Simulation summary

Within r2SCAN+rVV10, HgGaI (P3m1) is found to have a single-crystal elastic constant C33 of 20.97 GPa, a single-crystal elastic constant C44 of 14.51 GPa, a Hill-averaged Poisson ratio of 0.293, a polycrystalline P-wave velocity of 2.101 km/s, a vt (polycrystal) of 1.136 km/s and a Debye temperature derived from elastic moduli of 119.6 K.
Within DFT-PBEsol, PbGe7 (I-42m) is found to have a single-crystal elastic constant C33 of 94.23 GPa, a single-crystal elastic constant C44 of 46.26 GPa, a Hill-averaged Poisson ratio of 0.238, a polycrystalline P-wave velocity of 4.247 km/s, a vt (polycrystal) of 2.489 km/s and a Debye temperature derived from elastic moduli of 281.8 K.
TiVN (P4/nmm) was studied in hybrid DFT (HSE06), where its single-crystal elastic constant C33 equals 485.9 GPa, its single-crystal elastic constant C44 equals 145.4 GPa, its Hill-averaged Poisson ratio equals 0.257, its polycrystalline P-wave velocity equals 8.854 km/s, its vt (polycrystal) equals 5.066 km/s and its Debye temperature derived from elastic moduli equals 758.2 K.
Within DFT-PBEsol, BaMgC2O6 (R-3) is found to have a single-crystal elastic constant C33 of 69.58 GPa, a single-crystal elastic constant C44 of 20.30 GPa, a Hill-averaged Poisson ratio of 0.314, a polycrystalline P-wave velocity of 5.493 km/s, a vt (polycrystal) of 2.860 km/s and a Debye temperature derived from elastic moduli of 414.6 K.
Within hybrid DFT (HSE06), TiWNi2Zn2 (P-3m1) is found to have a single-crystal elastic constant C33 of 396.7 GPa, a single-crystal elastic constant C44 of 54.33 GPa, a Hill-averaged Poisson ratio of 0.297, a polycrystalline P-wave velocity of 5.378 km/s, a vt (polycrystal) of 2.891 km/s and a Debye temperature derived from elastic moduli of 408.1 K.
Ta2SiC (P63/mmc) was studied in hybrid DFT (HSE06), where its single-crystal elastic constant C33 equals 391.1 GPa, its single-crystal elastic constant C44 equals 224.0 GPa, its Hill-averaged Poisson ratio equals 0.281, its polycrystalline P-wave velocity equals 5.770 km/s, its vt (polycrystal) equals 3.184 km/s and its Debye temperature derived from elastic moduli equals 442.2 K.
Within HSEsol, ScCu5 (P6/mmm) is found to have a single-crystal elastic constant C33 of 226.6 GPa, a single-crystal elastic constant C44 of 40.00 GPa and a Hill-averaged Poisson ratio of 0.325.
Within BLYP, beryllium orthosilicate (Be2SiO4) (R-3) is found to have a single-crystal elastic constant C33 of 366 GPa, a single-crystal elastic constant C44 of 88.6 GPa and a single-crystal elastic constant C66 of 91.9 GPa. In experiments on it, the C33 is 391 GPa and the C44 is 91.4 GPa.
A15 V3Ge (Pm-3n) was studied in r2SCAN+D3, where its single-crystal elastic constant C33 equals 318 GPa, its single-crystal elastic constant C44 equals 63.1 GPa and its single-crystal elastic constant C66 equals 63.1 GPa. Experiment gives it a C44 of 69.8 GPa (at room temperature, by ultrasonic pulses, on a single crystal).
GaAlAsSb (P3m1) was studied in DFT-PBEsol, where its single-crystal elastic constant C33 equals 127.8 GPa, its single-crystal elastic constant C44 equals 27.09 GPa, its Hill-averaged Poisson ratio equals 0.263, its empirical Vickers hardness estimate equals 5.144 GPa, its polycrystalline P-wave velocity equals 4.731 km/s and its vt (polycrystal) equals 2.681 km/s.
half-Heusler zirconium nickel stannide was studied in r2SCANh, where its single-crystal elastic constant C33 equals 265 GPa, its single-crystal elastic constant C44 equals 76.7 GPa and its single-crystal elastic constant C66 equals 76.7 GPa.
A15 trichromium silicide was studied in vdW-DF-cx, where its single-crystal elastic constant C33 equals 512 GPa, its single-crystal elastic constant C44 equals 149 GPa and its single-crystal elastic constant C66 equals 149 GPa. When it is measured, the C44 is 129 GPa.
Within r2SCAN0, rock-salt tantalum(IV) carbide is found to have a single-crystal elastic constant C33 of 827 GPa, a single-crystal elastic constant C44 of 205 GPa and a single-crystal elastic constant C66 of 205 GPa. As measured, it has a C44 of 153 GPa (B1, single crystal, ultrasonics).
Within DFT (r2SCAN), Ta3Cr4 (I4/mmm) is found to have a single-crystal elastic constant C33 of 395.5 GPa, a single-crystal elastic constant C44 of 52.62 GPa, a Hill-averaged Poisson ratio of 0.361, a polycrystalline P-wave velocity of 5.141 km/s, a vt (polycrystal) of 2.395 km/s and a Debye temperature derived from elastic moduli of 331.7 K.
Within DFT-PBEsol, Ta4NbVN6 (P-6) is found to have a single-crystal elastic constant C33 of 674.4 GPa, a single-crystal elastic constant C44 of 190.6 GPa, a Hill-averaged Poisson ratio of 0.254, a polycrystalline P-wave velocity of 6.805 km/s, a vt (polycrystal) of 3.906 km/s and a Debye temperature derived from elastic moduli of 583.0 K.
Within DFT-PBEsol, Sc4Ni3In (R-3m) (lattice parameters set to Sc4Pd3In values) is found to have a single-crystal elastic constant C33 of 114.8 GPa, a single-crystal elastic constant C44 of 30.90 GPa, a Hill-averaged Poisson ratio of 0.319, a polycrystalline P-wave velocity of 4.471 km/s, a vt (polycrystal) of 2.305 km/s and a Debye temperature derived from elastic moduli of 290.6 K.
Within hybrid DFT (HSE06), CaTaO3 (P4/mbm) is found to have a single-crystal elastic constant C33 of 458.1 GPa, a single-crystal elastic constant C44 of 49.99 GPa, a max. Γ phonon freq. (computed cell) of 675.7 1/cm, a Hill-averaged Poisson ratio of 0.312, a polycrystalline P-wave velocity of 6.326 km/s and a vt (polycrystal) of 3.305 km/s.
Ba4Ru3O10 (Cmce) was studied in optB88-vdW, where its single-crystal elastic constant C33 equals 160 GPa, its single-crystal elastic constant C44 equals 49.2 GPa and its single-crystal elastic constant C66 equals 41.8 GPa.
AgCuCdSiSe4 (I-4) was studied in DFT-PBEsol, where its single-crystal elastic constant C33 equals 75.80 GPa, its single-crystal elastic constant C44 equals 27.08 GPa, its Hill-averaged Poisson ratio equals 0.359, its polycrystalline P-wave velocity equals 4.029 km/s, its vt (polycrystal) equals 1.891 km/s and its Debye temperature derived from elastic moduli equals 221.7 K.
chalcopyrite CGSe was studied in optB88-vdW, where its single-crystal elastic constant C33 equals 82.8 GPa, its single-crystal elastic constant C44 equals 37.5 GPa and its single-crystal elastic constant C66 equals 37.9 GPa.
chromium monoarsenide (CrAs) (Pnma) was studied in LAK, where its single-crystal elastic constant C33 equals 140 GPa, its single-crystal elastic constant C44 equals 95.1 GPa and its single-crystal elastic constant C66 equals 57.4 GPa.
InB3As2Sb2 (P-4m2) was studied in DFT-PBEsol, where its single-crystal elastic constant C33 equals 170.1 GPa, its single-crystal elastic constant C44 equals 68.29 GPa, its Hill-averaged Poisson ratio equals 0.235, its empirical Vickers hardness estimate equals 9.000 GPa, its polycrystalline P-wave velocity equals 5.389 km/s and its vt (polycrystal) equals 3.171 km/s.
SrRu2Se6 (P-31m) was studied in SOGGA11, where its single-crystal elastic constant C33 equals 104.3 GPa, its single-crystal elastic constant C44 equals 42.26 GPa, its Hill-averaged Poisson ratio equals 0.306, its polycrystalline P-wave velocity equals 4.405 km/s, its vt (polycrystal) equals 2.327 km/s and its Debye temperature derived from elastic moduli equals 275.6 K.
Within DFT-PBEsol, UNiSb (P6_3/mmc) is found to have a single-crystal elastic constant C33 of 169.7 GPa, a single-crystal elastic constant C44 of 89.18 GPa, a maximum local spin moment of 1.712 μ_B and a Hill-averaged Poisson ratio of 0.382.